Computed values

In experiments on Cd3P2 (P42/nmc), the band gap is 0.55 eV (tetragonal). α-cadmium phosphide was studied in optB86b-vdW, where its calculated energy band gap equals 0.00 eV.

Within HSE03, SnTeSe4 in No. 12 is found to have a calculated energy band gap of 0.54 eV.

ordered AgGaSe0.5S1.5 in No. 5 was studied in G0W0 with spin-orbit coupling, where its calculated energy band gap equals 2.10 eV.

Within HSE06, Al4SbSiTe3 in C2/m is found to have a calculated energy band gap of 1.30 eV.

Within PBEsol, AlAg in No. 141 (on the lattice of AgIn) is found to have a calculated energy band gap of 0.00 eV.

Within r2SCAN-L, Ti2SiN in No. 166 (on the lattice of Ti2GeN) is found to have a calculated energy band gap of 0.00 eV.

Measurements on SiP (Cmc21) find a band gap of 1.71 eV. Within rev-vdW-DF2, silicon phosphide (SiP) in No. 164 is found to have a calculated energy band gap of 0.16 eV.

Within HSE06, Ca2YSbO6 in No. 146 is found to have a calculated energy band gap of 5.63 eV.